Calculated properties

Ga3Cu3Te4Se2 [C2], F-for-Te substitution (FTe), 4c position, (x, y, z) = (0.08, 0.75, 0.09), growth chemical potentials minimizing the defect's E_form
functional: r2SCAN+rVV10 with HSE06 band edges
formation energy (EF = Eg/2): 1.93 eV

alpha-TeO2 [P41212], +1% uniaxial strain along [001]
functional: TM
volume: 14.4 Å3/atom
measured: unstrained TeO2 (P41212): volume = 14.70 Å³/atom (diffraction)

AgBaP [P6_3/mmc]
functional: r2SCAN+rVV10
EFG Vzz (P): -4.47 ×10²¹ V/m²
η of the EFG at P: 0.00

BiCa2F [P2_1/c], C-for-Bi substitution (CBi)
functional: r2SCAN+rVV10 with HSE06 band edges
remark: further charges may be stable
number of unpaired electrons per defect of charge 0: 1
number of unpaired electrons per defect of charge -1: 0.00

TaTi2Zr3N6 [C2/m]
functional: r²SCAN
orbital-resolved DOS at EF for Zr 4d (eV⁻¹ per Zr atom): 0.46
orbital-resolved DOS at EF for Ti 3d (eV⁻¹ per Ti atom): 0.98
orbital-resolved DOS at EF for Ta 5d (eV⁻¹ per Ta atom): 0.59
orbital-resolved DOS at EF for N 2p (eV⁻¹ per N atom): 0.12

SiC (110) [F-43m]/cubic BN (110)
functional: r2SCAN+rVV10 with HSE06 band edges
band offset VBM(film) − VBM(substrate): 1.05 eV
band offset CBM(film) − CBM(substrate): -2.52 eV

C14H15ClN4O [P-1]
functional: r2SCAN+rVV10
average QTAIM atomic volume of C: 9.3 Å³
average QTAIM atomic volume of H: 6.0 Å³
average QTAIM atomic volume of O: 17.5 Å³
average QTAIM atomic volume of N: 14.0 Å³
average QTAIM atomic volume of Cl: 30.1 Å³

film of cubic Pt (111) on orthorhombic Hf3AlN (001)
functional: r2SCAN+rVV10
work of separation: 5.41 J/m^2
shortest interatomic distance across the interface: 2.38 angstrom
junction contact potential: 1.77 eV

barite (BaSO4), holes
functional: HSE06+SOC
remark: The holes are so heavy that they may hop rather than move in bands, which the calculation assumes
Seebeck coefficient at 300 K and a carrier concentration of 1e+18 cm⁻³: 771 uV/K
Seebeck coefficient at 300 K and a carrier concentration of 1e+19 cm⁻³: 572 uV/K
Seebeck coefficient at 300 K and a carrier concentration of 1e+20 cm⁻³: 375 uV/K
Seebeck coefficient at 300 K and a carrier concentration of 1e+21 cm⁻³: 187 uV/K

ordered Ge0.3125Si0.6875 [P1]
functional: r2SCAN+SOC
remark: The undoped crystal's own electrons and holes change the coefficient by 10 μV/K or more up to 10¹⁹ per cm³ at 900 K, and the second set's often at heavier doping and lower temperature too. Those values hang on the gap, and on giving electrons and holes the same relaxation time. r2SCAN usually makes a gap too narrow. HSE06 gives these bands a gap of 1.03 eV
S (undoped, highest-σ direction, 600 K): -63 uV/K
S (undoped, highest-σ direction, 900 K): -17 uV/K
undoped Seebeck coefficient along the second-best conducting direction at 600 K: -99 uV/K
undoped Seebeck coefficient along the second-best conducting direction at 900 K: -43 uV/K
Seebeck coeff. (intrinsic, 3rd most conductive direction, 600 K): -35 uV/K
Seebeck coeff. (intrinsic, 3rd most conductive direction, 900 K): 45 uV/K

NdTm3S6 [P21/m], interstitial H
functional: the study of a defect (r2SCAN, against HSE06's band edges)
formation energy of interstitial H⁺ with the Fermi level at the valence band maximum: 0.23 eV
defect formation enthalpy at mid-gap EF under the growth conditions most favourable to the defect: 1.13 eV

InCuCsBr6 [P1]
functional: HSE
theoretical Eg: 1.95 eV

FeSeS (101) [Pmn2_1], terminated by Se over Fe, from the bulk band edges
functional: HSE
surface ionization potential: 5.36 eV

wurtsalt ZrZnN2 (11-20) [P3m1], terminated by ZrZnN2 over ZrZnN2
functional: r²SCAN
onset of empty surface states below the bulk CB edge: 0.13 eV
tensile surface stress τ averaged over in-plane directions: 0.3 N/m

RbCuO2 [C2/c], Ba substituting for Rb, 1 in 8
functional: GGA-PBEsol
remark: doubtful: the moment doesn't fit the electron count, so bands are partly filled on this k-mesh
net spin magnetisation per cell: 0.875 μ_B
largest atomic spin magnetic moment: 0.158 μ_B

P-6m2 GaSe(0001) on P63/mmc WSe2(0001)
functional: r2SCAN+rVV10
work of separation: 0.26 J/m^2
shortest interatomic distance across the interface: 3.65 angstrom
interface dipole: -0.01 eV

C24H16N8O12 [P-1]
functional: r2SCAN+rVV10
conduction-band effective mass at 2° from the a axis: 3.3 m_e
conduction-band effective mass 4° off the ac-plane normal: 17 m_e
conduction-band effective mass at 7° from the c axis: 44 m_e

PoBiBr [P3m1], +1% [11-20] uniaxial strain
functional: rev-vdW-DF2
conduction-band effective mass: 0.12 m_e

Li3GdB2O6 [P2_1/c]
functional: r²SCAN
square root of the a-axis mean-square displacement of Li at 298 K: 0.107 angstrom
r.m.s. amplitude of vibration of lithium parallel to the b axis at 298 K: 0.107 angstrom
Li c-axis RMS displacement at 298 K: 0.110 angstrom
square root of the a-axis mean-square displacement of Gd at 298 K: 0.068 angstrom
r.m.s. amplitude of vibration of gadolinium parallel to the b axis at 298 K: 0.077 angstrom
Gd c-axis RMS displacement at 298 K: 0.065 angstrom

AgMgNiCl6 [C2/c]
functional: r2SCAN+U
magnetic moment: 0.11 μB per atom

WNb3 [Fm-3m]
functional: PET-MAD-S 1.6 (machine-learned potential)
volume: 17.6 Å3/atom

ordered Hf2Ga0.5Al0.5C [P-6m2]
functional: r²SCAN
absorptive part ε2 of the interband dielectric function averaged from 800 to 2500 nm: 18

HfO2 [Pca21], Mo on Hf's site
functional: HSE
ZPL (e⁻ capture at q = +1): 3.63 eV
dFC (electron capture, initial charge state +1): 1.04 eV
⟨ħω⟩ (e⁻ capture, initial q = +1): 79 meV
Huang–Rhys factor (lower bound) for electron capture in the +1 charge state: 13.2
classical electron capture barrier for charge state +1: 1.61 eV
PL peak position for radiative electron capture by the +1 charge state: 2.59 eV

C17H14N2O2 [P-1]
functional: r2SCAN+rVV10
distance to the convex hull: 237 meV/atom
E_coh: 5.19 eV per atom
calculated density: 1.43 g/cm³

Li2VO6P [Pna2_1]
functional: r²SCAN
remark: without LO-TO splitting
highest phonon wavenumber at q = 0 (without LO–TO splitting): 1124 cm^-1

SnLa2Se5 [Pbam]
functional: r2SCAN+rVV10
color coordinate L*: 63
a* coordinate in CIELAB color space: 1
b* value: -2
chroma C*: 2

NpLi2NaO4 [I-4m2]
functional: r2SCAN+U
Np 6d electron count per atom (filled states): 1.7
occupied Np 6d band center relative to the valence band maximum: -4.07 eV
Np 5f electron count per atom (filled states): 3.7
occupied Np 5f band center relative to the valence band maximum: -1.60 eV
O 2p electron count per atom (filled states): 4.8
occupied O 2p band center relative to the valence band maximum: -3.05 eV

wurtzite GaAs
functional: r²SCAN
remark: signs depend on the cell's orientation
SHG tensor component d33: 119 pm/V
SHG tensor component d31: -35.0 pm/V

Pd2CuV [I-4m2]
functional: GGA-PBEsol
lowest zone-center optical phonon frequency (negative if imaginary): 165.4 cm^-1

FeMoTa4 [P4/mmm], double counting: fixed, kelvin: 600
functional: r2SCAN+DMFT at 600 K with a fixed double counting, paramagnetic
gap in the paramagnetic DMFT spectral function: 0.0 eV
DMFT mass enhancement: 1.29
largest long-lived local moment along one axis in paramagnetic DMFT: 0.39 μ_B

Al2SbP [I-42d]
functional: r2SCAN+rVV10
calculated density: 3.52 g/cm³
energy above the convex hull of competing phases: 36 meV/atom
E_coh: 3.90 eV per atom

Rb3Ca2NpO6 [C2/m]
functional: r2SCAN shifted to the HSE06 gap
lowest photon energy with direct absorption coefficient α_dir ≥ 1 μm⁻¹: 3.39 eV
theoretical onset energy in excess of the band gap Eg: 0.32 eV
lowest photon energy with direct absorption coefficient α_dir ≥ 10 μm⁻¹: 5.50 eV
direct absorption coefficient at 589 nm: 0.00 per μm
ideal solar cell efficiency η (thickness L = 0.5 μm, direct absorption): 1.0 %